Computed values

formula, symmetry, system, lab value, method, volume [Å³ per atom]
tetragonal S, "P42/mnm, No. 136", -, S (Fddd): volume = 25.32 Å³/atom (diffraction), DFT-LDA, 20.4
orthorhombic NbTa2AsP2, "Amm2, No. 38", -2% uniaxial strain along [001], -, HSE06 hybrid DFT, 16.0
orthorhombic Sn4Pd3, "Ibam, No. 72", no spin, -, r2SCAN meta-GGA, 20.4
rhombohedral Zn3MgTe4, "R3m, No. 160", -, -, PET-MAD-S 1.6 (machine-learned potential), 29.7
rhombohedral Sn2Pd4YLa, "R-3m, No. 166", -, -, r2SCAN meta-GGA, 21.0
Ba8Bi10O27, R-3, -, -, r2SCAN meta-GGA, 16.7
monoclinic Ag2IrY8, "C2/m, No. 12", -, -, r2SCAN meta-GGA, 27.2
tetragonal Ti2Zr2ZnCdCa2O12, "P42, No. 77", -, -, MS2, 11.6
triclinic CrMgLi2F6, "P1, No. 1", -, -, r2SCAN+U, 10.6
hexagonal Sn2Al4Sr3, "P-62m, No. 189", -, -, r2SCAN meta-GGA, 26.6
tetragonal Ir6NiCr, "P4/mmm, No. 123", -, -, r2SCAN meta-GGA, 13.6
monoclinic PuAuBr6, "C2/m, No. 12", -, -, r2SCAN+rVV10, 31.4
monoclinic GaPd2Se, "P21/m, No. 11", no spin, -, r2SCAN+rVV10, 17.0
trigonal Al2WTi3, "P-3m1, No. 164", -, -, r2SCAN meta-GGA, 15.9
LaCoxRu1−xSi (x = 0.5), "P4/nmm, No. 129", chemically disordered alloy, -, r2SCAN+rVV10, 20.3
tetragonal Al2ZnSe4, "I-42m, No. 121", -, Al2ZnSe4 (I-4): volume = 23.58 Å³/atom (diffraction), DFT (PBEsol), 23.4
tetragonal InAuNi2, "P4/mmm, No. 123", -, -, DFT-LDA, 13.8
Ag2In2GeSe6, Cc, -, volume = 25.76 Å³/atom (diffraction), vdW-DF3-opt2, 26.2
tetragonal W8Nb, "I4/mmm, No. 139", -, -, r2SCAN meta-GGA, 16.2
tetragonal Bi2PrO4Cl, "P4/mmm, No. 123", -, volume = 17.28 Å³/atom (diffraction), r2SCAN+rVV10, 17.4
HgIn4P4Te, R3m, -, -, r2SCAN meta-GGA, 27.4
hexagonal Pd5Eu, "P6/mmm, No. 191", +1% biaxial strain in the (0001) plane, -, PET-OMat-S (machine-learned potential), 18.9
trigonal Zr2CN4, "P-3m1, No. 164", -, -, PET-MAD-S 1.6 (machine-learned potential), 12.6
orthorhombic Sn2NiSr, "Cmcm, No. 63", -, -, r2SCAN meta-GGA, 24.4
monoclinic URbGeO5, "C2/c, No. 15", -, -, r2SCAN+U, 16.5
hexagonal Cu2Ni6V, "P-62m, No. 189", -, -, r2SCAN meta-GGA, 10.9
monoclinic TiZnY2O6, "P21/c, No. 14", -, -, r2SCAN meta-GGA, 11.4
orthorhombic MnMg3O4, "Cmmm, No. 65", -, -, r2SCAN+U, 9.8
monoclinic RbCs5Cl6, "C2/m, No. 12", -, -, r2SCAN+rVV10, 40.4
rhombohedral CrB2, "R-3m, No. 166", +2.4% biaxial strain in the (10-10) plane, unstrained CrB2 (P6/mmm): volume = 7.82 Å³/atom (diffraction), OFR2, 8.1
trigonal MoTaS3Te, "P3m1, No. 156", -2% biaxial strain in the (0001) plane, -, r2SCAN+D3(BJ), 19.7
monoclinic KNpAs2O8, "C2/m, No. 12", -, -, r2SCAN+U, 17.2